monoclinic TaHf₂S₂Se₄ (Cm) by r2SCAN+D3(BJ) → mean atomic volume 23.1 Å^3/atom
hexagonal ordered Hf₀.₅Zr₀.₅CuGa (P6̄m2), uniaxial strain ε = -0.5% along [0001] by r2SCAN → mean atomic volume 16.2 Å^3/atom
monoclinic BaOsO₄Br (C2/m) by r2SCAN+rVV10 → mean atomic volume 22.3 Å^3/atom
monoclinic PtSeSO₈ (Cm), (010) biaxial strain, ε = -0.8% by rev-vdW-DF2 → mean atomic volume 13.9 Å^3/atom
tetragonal lanthanum bismuth aluminum oxide La₂BiAlO₆ (I4/m) by r2SCAN → mean atomic volume 13.6 Å^3/atom
hexagonal Y-Zr-Ni-Al compound YZrNi₄Al₂ (P6̄m2) by PBEsol → mean atomic volume 15.1 Å^3/atom
tetragonal strontium molybdate(VI), P = 4 GPa by HSE06 → mean atomic volume 14.1 Å^3/atom; vs measured: SrMoO4 (I41/a) at ambient pressure: volume 14.55 Å³/atom (diffraction)
orthorhombic ordered ZnS₀.₄Se₀.₆ (Imm2) by r2SCAN → mean atomic volume 21.4 Å^3/atom
UAu2B2C (I4/mmm) by r2SCAN → mean atomic volume 14.0 Å^3/atom
orthorhombic barium scandium telluride BaSc₂Te₄ (Pnma) by r2SCAN → mean atomic volume 32.4 Å^3/atom
triclinic ordered AgSn₁.₅Ge₀.₅As₃ (P1) by HSE06 → mean atomic volume 26.8 Å^3/atom
orthorhombic Zr₆C₄Sb (Cmcm) by r2SCAN → mean atomic volume 15.8 Å^3/atom
monoclinic magnesium antimonate (C2/m) by PBEsol → mean atomic volume 12.4 Å^3/atom; vs measured: MgSb2O6 (P42/mnm): volume 10.97 Å³/atom (diffraction)
orthorhombic potassium phosphide KP₅ (Pmc2₁) by r2SCAN+rVV10 → mean atomic volume 23.9 Å^3/atom
monoclinic lithium barium indium oxide LiBaInO₃ (P2₁/m) by r2SCAN → mean atomic volume 14.2 Å^3/atom
tetragonal GaAlNSb (P4̄m2) by HSE06 → mean atomic volume 18.3 Å^3/atom
GaAs3Se2 (Pm) by r2SCAN → mean atomic volume 26.0 Å^3/atom
orthorhombic niobium molybdenum silicide NbMo₂Si₆ (C222) by r2SCAN → mean atomic volume 13.7 Å^3/atom
orthorhombic silver antimony disulfide (Pnma) by r2SCAN → mean atomic volume 23.9 Å^3/atom; vs measured: AgSbS2 (C2/c): volume 23.17 Å³/atom (diffraction)
double perovskite La2CuIrO6 (P-1) by r2SCAN+U → mean atomic volume 12.7 Å^3/atom
Ag2AlSn (P4/mmm) by r2SCAN → mean atomic volume 19.2 Å^3/atom
tetragonal cesium potassium tin iodide CsKSnI₄ (I4mm) by r2SCAN+rVV10 → mean atomic volume 48.9 Å^3/atom
rhombohedral calcium cobalt nickel oxide CaCoNi₃O₈ (R3̄m) by PBEsol → mean atomic volume 11.3 Å^3/atom
orthorhombic lanthanum yttriate (Imma), (100) biaxial strain, ε = -1% by r2SCAN → mean atomic volume 15.3 Å^3/atom